Calculations on MnCo<sub>3</sub>Al<sub>4</sub> (P4/mmm) with r²SCAN yield a bulk modulus B<sub>0</sub> of 141 GPa.
Calculations on FeAuB (Cmcm) with r²SCAN yield a bulk modulus B<sub>0</sub> of 181 GPa.
Calculations on KAu<sub>3</sub>Ge (P4/nmm) with r²SCAN yield a bulk modulus B<sub>0</sub> of 63 GPa.
With r2SCAN+rVV10, we obtain for CaAl4Se7 (Pmn21) a bulk modulus B<sub>0</sub> of 23 GPa.
Calculations on Mn2Ge (P63/mmc) with r²SCAN yield a bulk modulus B<sub>0</sub> of 87 GPa.
Calculations on Cs3NaAuI2Cl (Pm) with PBEsol yield a bulk modulus B<sub>0</sub> of 6 GPa.
With r2SCAN+rVV10, we obtain for ThSe<sub>2</sub>Br<sub>2</sub> (C2/m) a bulk modulus B<sub>0</sub> of 18 GPa.
Calculations on MnCo3 (P4/mmm) with MEAM (force field) yield a bulk modulus B<sub>0</sub> of 187 GPa.
With r²SCAN, we obtain for NaTaO2 (P63/mmc) a bulk modulus B<sub>0</sub> of 172 GPa.
With r²SCAN, we obtain for SrVSbO<sub>6</sub> (P-31c) a bulk modulus B<sub>0</sub> of 104 GPa.
With r²SCAN, we obtain for MgSn(BO3)2 (R-3) a bulk modulus B<sub>0</sub> of 154 GPa.
Calculations on Ta<sub>3</sub>W (P4/mmm) with r²SCAN yield a bulk modulus B<sub>0</sub> of 224 GPa.
With r²SCAN, we obtain for SrAuAs (P6<sub>3</sub>/mmc) a bulk modulus B<sub>0</sub> of 63 GPa.
Calculations on Ag<sub>4</sub>Zn<sub>2</sub>Ga (Cmmm) with r²SCAN yield a bulk modulus B<sub>0</sub> of 92 GPa.
With PET-MAD-S 1.6 (machine-learned potential), we obtain for Zr<sub>4</sub>TiTaN<sub>6</sub> (Amm2) a bulk modulus B<sub>0</sub> of 238 GPa.
With r²SCAN, we obtain for Ti<sub>2</sub>Nb<sub>2</sub>Co (I4/mmm) a bulk modulus B<sub>0</sub> of 149 GPa.
With r²SCAN, we obtain for Sr<sub>2</sub>Pd<sub>6</sub>BP (R-3m) a bulk modulus B<sub>0</sub> of 112 GPa.
With r²SCAN, we obtain for Fe<sub>3</sub>GaSi<sub>2</sub> (P6/mmm) a bulk modulus B<sub>0</sub> of 150 GPa.
Calculations on BaZn<sub>2</sub>O<sub>3</sub> (Immm) with vdW-DF-cx yield a bulk modulus B<sub>0</sub> of 121 GPa.
With r2SCAN+rVV10, we obtain for In5Te6 (C2/m) a bulk modulus B<sub>0</sub> of 44 GPa.
Calculations on Zr<sub>5</sub>N<sub>6</sub> (C2/m) with r²SCAN yield a bulk modulus B<sub>0</sub> of 219 GPa.
With PET-OMAD, Reuss's bound at 300 K, on a structure that the potential relaxed and DFT didn't, we obtain for α-Mg3Bi2 (P-3m1) a bulk modulus B<sub>0</sub> of 36 GPa. Experimentally, it has a bulk modulus of 37 GPa (trigonal CaAl2Si2-type, 300 K, equation of state fit to powder XRD).
Calculations on ReB4 (P63/mmc) with r2SCAN+D3 yield a bulk modulus B<sub>0</sub> of 328 GPa.
Calculations on Hf5NbAl2C4 (P3m1) with PET-OMAD-S (machine-learned potential) yield a bulk modulus B<sub>0</sub> of 152 GPa.
Calculations on NiCu<sub>3</sub> (P6<sub>3</sub>/mmc) with r²SCAN yield a bulk modulus B<sub>0</sub> of 179 GPa.
With r2SCAN+rVV10, we obtain for BaZnBi2 (I4/mmm) a bulk modulus B<sub>0</sub> of 39 GPa.
With r²SCAN, we obtain for Zr<sub>3</sub>Zn<sub>3</sub>Ga (Imm2) a bulk modulus B<sub>0</sub> of 114 GPa.
Calculations on Zr2WB2 (P4/mbm) with r²SCAN yield a bulk modulus B<sub>0</sub> of 209 GPa.
Calculations on AuPS<sub>2</sub> (Pm) with r2SCAN+rVV10 yield a bulk modulus B<sub>0</sub> of 32 GPa.
With r2SCAN+rVV10, we obtain for K<sub>3</sub>Ag<sub>3</sub>As<sub>2</sub> (R-3m) a bulk modulus B<sub>0</sub> of 29 GPa.
Calculations on Ta<sub>16</sub>CuGe<sub>4</sub>C<sub>8</sub>Se<sub>8</sub> (R3m) with r²SCAN yield a bulk modulus B<sub>0</sub> of 111 GPa.
Calculations on Nb<sub>5</sub>CoZn<sub>4</sub> (P4/mmm) with r²SCAN yield a bulk modulus B<sub>0</sub> of 151 GPa.